* IrMnTaTl (F4̄3m, no. 216): r²SCAN+rVV10 volume 15.7 Å³/atom
* VNi (P4/mmm): r²SCAN volume 11.6 Å³/atom
* stannous bromide (SnBr₂) (Pnma, no. 62): r²SCAN+rVV10 volume 31.2 Å³/atom
* Tl2Ge2O7 (P41212): r²SCAN volume 13.0 Å³/atom
* Al₃HfTi₂Zr (Amm2, no. 38): r²SCAN volume 17.7 Å³/atom
* tungsten (W) (Cccm, no. 66): PBEsol volume 16.1 Å³/atom; vs observed: W (Im-3m): volume 15.85 Å³/atom (diffraction)
* cubic magnesium silicide, +1% (111) biaxial strain: PBEsol volume 21.4 Å³/atom; vs observed: unstrained Mg2Si (Fm-3m): volume 21.34 Å³/atom (diffraction)
* La₆O₁₂U (R3̄, no. 148), +0.5% (0001) biaxial strain: PBEsol volume 16.3 Å³/atom; vs observed: unstrained La6O12U (R-3): volume 16.62 Å³/atom (diffraction)
* calcium selenogallate (CaGa₂Se₄) (I422, no. 97): r²SCAN+rVV10 volume 24.8 Å³/atom; vs observed: CaGa2Se4 (Fddd): volume 25.00 Å³/atom (diffraction)
* Bi₄Cu₄Se₉ (Pnma, no. 62): r²SCAN volume 24.4 Å³/atom
* PdSi₂Ti (P4/mmm, no. 123), -1% (001) biaxial strain: LDA volume 13.5 Å³/atom
* LaY6Te8 (Fm-3m): r²SCAN+rVV10 volume 30.8 Å³/atom
* Pb3HgTe4 (P4/mmm), at 4 GPa: GFN1-xTB (tight binding) volume 28.4 Å³/atom
* In₄MnS₈Tl (R3m, no. 160): r²SCAN volume 23.6 Å³/atom
* cubic perovskite CsF₃Yb: r²SCAN volume 19.4 Å³/atom
* FePdMnAl (I4mm, no. 107), randomly substituted solid solution: r²SCAN volume 13.7 Å³/atom
* Ge₃Ni₅ (C2/c, no. 15): revTPSS volume 11.9 Å³/atom
* PrPdAu (C2/m): r²SCAN volume 22.3 Å³/atom
* SV₂ (P4/nmm, no. 129): LDA volume 13.2 Å³/atom
* Ga3AlP2Sb2 (P3m1), -2% uniaxial strain along [11-20]: PBEsol volume 24.0 Å³/atom
* LiO₁₃SbSn₃Zr₂ (P2₁, no. 4): HSE06 volume 11.8 Å³/atom
* barium aluminum tantalate (Ba₂AlTaO₆) (Fm3̄m, no. 225), under 5 GPa: PBEsol volume 12.2 Å³/atom
* magnesium hexafluorostannate (MgSnF₆) (P3̄1c, no. 163): PBEsol volume 12.9 Å³/atom
* Ag₂GeMgS₄ (Pmn2₁, no. 31): r²SCAN volume 22.4 Å³/atom
* C₂HfMoNTi (Imm2, no. 44): TM volume 10.7 Å³/atom
* Sc(ClO4)2(OH)·H2O (P21/c): r²SCAN+rVV10 volume 11.5 Å³/atom
* CoCu₁₀Pt (C2/m, no. 12), under 1.5 GPa: EAM (force field) volume 11.5 Å³/atom
* PtRh₂Sc₄Sn (R3̄m, no. 166): r²SCAN volume 18.3 Å³/atom
* Cu₂ScSi (Cmcm, no. 63): r²SCAN volume 14.5 Å³/atom
* V2CGe (R3m): SG4 volume 11.5 Å³/atom
* AgCsMgS₂ (Cmme, no. 67), +1.5% (010) biaxial strain: HISS+SOC volume 28.5 Å³/atom
* AgAu₅In (Cm, no. 8): PET-OMAD-S (machine-learned potential) volume 17.4 Å³/atom